Calculated properties

crystal & symmetry & lab value & theory & remark & result \\
\hline
F$_{14}$Ga$_3$Na$_5$ & P2$_1$/c, #14 & - & r2SCAN meta-GGA & - & energy above hull (E$_{hull}$) 2 meV atom⁻¹; cohesive energy of the solid 4.19 eV atom⁻¹; density 3.65 g/cm³ \\
C8H9F2N3O4 & P21 & - & r²SCAN+rVV10 & - & energy above hull (E$_{hull}$) 304 meV atom⁻¹; cohesive energy of the solid 4.73 eV atom⁻¹; density 1.83 g/cm³ \\
MoNiO$_6$Ti & P4$_2$nm, #102 & - & r²SCAN+U & - & energy above hull (E$_{hull}$) 57 meV atom⁻¹; density 5.19 g/cm³ \\
Eu$_2$S$_4$Si & P2$_1$/m, #11 & density = 4.561 g/cm³ (monoclinic, single crystal, calculated from X-ray cell) & r2SCAN meta-GGA & - & energy above hull (E$_{hull}$) 0.0 meV atom⁻¹; cohesive energy of the solid 4.75 eV atom⁻¹; density 4.61 g/cm³ \\
C13H28N2O13 & P1 & - & r²SCAN+rVV10 & - & energy above hull (E$_{hull}$) 182 meV atom⁻¹; cohesive energy of the solid 4.38 eV atom⁻¹; density 1.61 g/cm³ \\
Se$_2$TeZn$_3$ & Cc, #9 & - & r²SCAN+rVV10 & - & energy above hull (E$_{hull}$) 14 meV atom⁻¹; cohesive energy of the solid 2.88 eV atom⁻¹; density 5.50 g/cm³; formation energy with SOC -0.712 eV atom⁻¹ \\
Co$_3$K$_2$S$_4$ & Fmmm, #69 & - & r2SCAN meta-GGA & - & energy above hull (E$_{hull}$) 28 meV atom⁻¹; cohesive energy of the solid 3.89 eV atom⁻¹; density 3.45 g/cm³ \\
FeI$_{10}$Y$_6$ & P$\bar{1}$, #2 & - & r²SCAN+rVV10 & - & energy above hull (E$_{hull}$) 4 meV atom⁻¹; cohesive energy of the solid 4.01 eV atom⁻¹; density 5.03 g/cm³; formation energy with SOC -1.319 eV atom⁻¹ \\
FeRuSnZr & F$\bar{4}$3m, #216 & - & r2SCAN meta-GGA & - & energy above hull (E$_{hull}$) 159 meV atom⁻¹; cohesive energy of the solid 5.30 eV atom⁻¹; density 9.23 g/cm³; formation energy with SOC -0.317 eV atom⁻¹ \\
C$_{20}$H$_{40}$CoN$_4$O$_{12}$ & P$\bar{1}$, #2 & - & r²SCAN+rVV10 & - & energy above hull (E$_{hull}$) 126 meV atom⁻¹; cohesive energy of the solid 4.44 eV atom⁻¹; density 1.47 g/cm³ \\
Li$_4$S$_8$SmY$_3$ & R$\bar{3}$m, #166 & - & r2SCAN meta-GGA & - & energy above hull (E$_{hull}$) 2 meV atom⁻¹; density 3.52 g/cm³ \\
CaCoTeO6 & Cc & - & r²SCAN+U & - & energy above hull (E$_{hull}$) 7 meV atom⁻¹; density 4.87 g/cm³; formation energy with SOC -1.700 eV atom⁻¹ \\
CuMg$_2$O$_6$W & P1, #1 & - & r2SCAN meta-GGA & - & energy above hull (E$_{hull}$) 93 meV atom⁻¹; cohesive energy of the solid 5.48 eV atom⁻¹; density 5.93 g/cm³; formation energy with SOC -2.244 eV atom⁻¹ \\
H$_{14}$SiC$_4$N$_2$F$_6$ & P$\bar{1}$, #2 & - & r²SCAN+rVV10 & - & energy above hull (E$_{hull}$) 48 meV atom⁻¹; cohesive energy of the solid 4.22 eV atom⁻¹; density 1.81 g/cm³ \\
YCuF6 & R-3 & - & r2SCAN meta-GGA & - & energy above hull (E$_{hull}$) 58 meV atom⁻¹; cohesive energy of the solid 4.68 eV atom⁻¹; density 4.02 g/cm³ \\
Ce$_4$O$_9$Th & I$\bar{4}$, #82 & - & r²SCAN+U & One compound that might be among its lowest competing phases, Ce16O27 (from the Materials Project, space group P1, with 86 atoms in its primitive cell), went uncalculated, so the energy above the hull may be too low & energy above hull (E$_{hull}$) 26 meV atom⁻¹ \\
cubic HfO$_3$Pb & Pm$\bar{3}$m, #221 & - & r2SCAN meta-GGA & - & energy above hull (E$_{hull}$) 61 meV atom⁻¹; cohesive energy of the solid 6.26 eV atom⁻¹; density 10.21 g/cm³; formation energy with SOC -2.648 eV atom⁻¹ \\
ordered Cs$_{0.75}$K$_{0.25}$Cl & Cmmm, #65 & - & r²SCAN+rVV10 & - & energy above hull (E$_{hull}$) 47 meV atom⁻¹; cohesive energy of the solid 3.34 eV atom⁻¹; density 3.11 g/cm³ \\
Cl$_8$HgNa$_6$ & Fm$\bar{3}$m, #225 & - & r2SCAN meta-GGA & - & energy above hull (E$_{hull}$) 3 meV atom⁻¹; cohesive energy of the solid 2.99 eV atom⁻¹; density 2.92 g/cm³; formation energy with SOC -1.832 eV atom⁻¹ \\
As$_2$GeK$_2$ & Ibam, #72 & - & r²SCAN+rVV10 & - & energy above hull (E$_{hull}$) 0.0 meV atom⁻¹; cohesive energy of the solid 2.92 eV atom⁻¹; density 3.31 g/cm³ \\
AgC$_5$O$_3$NH$_4$S & C2, #5 & - & r²SCAN+rVV10 & - & energy above hull (E$_{hull}$) 286 meV atom⁻¹; cohesive energy of the solid 4.82 eV atom⁻¹; density 2.82 g/cm³ \\
B$_{12}$H$_{12}$Zr & C2/c, #15 & - & r2SCAN meta-GGA & - & energy above hull (E$_{hull}$) 19 meV atom⁻¹; cohesive energy of the solid 4.52 eV atom⁻¹; density 1.61 g/cm³ \\
BaIn$_2$Se$_2$Te$_2$ & Cccm, #66 & - & r²SCAN+rVV10 & - & energy above hull (E$_{hull}$) 17 meV atom⁻¹; cohesive energy of the solid 3.65 eV atom⁻¹; density 5.33 g/cm³; formation energy with SOC -1.086 eV atom⁻¹ \\
BrCd & C2/m, #12 & - & r²SCAN+rVV10 & - & energy above hull (E$_{hull}$) 63 meV atom⁻¹; cohesive energy of the solid 2.13 eV atom⁻¹; density 5.47 g/cm³ \\